First-principles data

Formula & Space group & System & Theory & Remark & Result & observed \\
\hline
CuAuGa2O4 & P-6m2 & Au vacancy, in the growth that favours it most & r²SCAN with HSE06 band edges & - & formation energy with Fermi level in mid gap -0.01 eV & - \\
Ru3Ta2Ca & P4/mmm & - & r²SCAN & - & states at the Fermi level 0.28 per eV per atom & - \\
B2 CoTi & - & - & r²SCAN & - & formation energy -0.4 eV/atom & formation enthalpy = -82.6 kJ/mol (298 K, direct synthesis calorimetry) \\
Cu2Ti (110) & Cmcm & top layer Cu, then Ti & r²SCAN & - & surface energy 2.1 J/m2 & - \\
hydrogen & Pa-3 & pressurized to 1 GPa & SCAN+rVV10 & doubtful: the pseudopotential, basis or grid may have caused an error & volume 8 Å³/atom & - \\
PaNiSrS3 & Cmcm & - & r²SCAN & - & calculated least direct gap 0.28 eV; calculated band gap with spin-orbit coupling 0.20 eV & - \\
Ir3Mg13 (01-12) & R-3c & top layer a half layer of Mg, then 2 Mg & r²SCAN & - & tensile surface stress averaged over directions 1.2 N/m & - \\
CuSO4·H2O & P-1 & - & r²SCAN+rVV10 & - & net magnetic moment 0.0 μB/atom & - \\
Mn3Pt3Hf2 & Pmmm & - & r²SCAN & - & volume 16 Å³/atom & - \\
IrNaRb2Cl6 & Fm-3m & - & WC & - & calculated band gap 1.4 eV & - \\
Au2Ba6HI3 & C2/m & - & r²SCAN+rVV10 & - & states at the Fermi level per eV per atom of its element (Ba 5d) 0.15; states at the Fermi level per eV per atom of its element (Au 5d) 0.004; states at the Fermi level per eV per atom of its element (H 1s) 0.003; states at the Fermi level per eV per atom of its element (I 5p) 0.011 & - \\
C21H16NOP & P-1 & - & r²SCAN+rVV10 & - & volume 10 Å³/atom & - \\
Nb4AmNaO12 & I4/mmm & - & r²SCAN & - & hole mass (in the ab plane) 1.7 m_e & - \\
2H-molybdenum sulfide selenide & - & - & r²SCAN and r²SCAN+rVV10 & signs depend on the cell's orientation & electrons' part of the Pockels coefficient (r33) 4.71 pm/V; electrons' part of the Pockels coefficient (r51) 0.14 pm/V; electrons' part of the Pockels coefficient (r13) 0.06 pm/V & - \\
AlPtNiHf & F-43m & - & r²SCAN & - & unscreened plasma energy of free electrons 4.83 eV; lowest plasmon 16.28 eV; sunlight absorbed by an opaque piece 46 %; daylight through a 10 nm film 35 %; mean interband ε2 from 800 to 2500 nm 30 & - \\
α-Al2O3 & R-3c & Si on Al's site next to a vacancy of O & HSE & Si_Al–v_O can rearrange into a lower defect & net spin moment (charge +3) 0 μB; net spin moment (charge +2) 1 μB; net spin moment (charge +1) 0 μB; net spin moment (charge -1) 0 μB; net spin moment (charge -2) 1 μB & - \\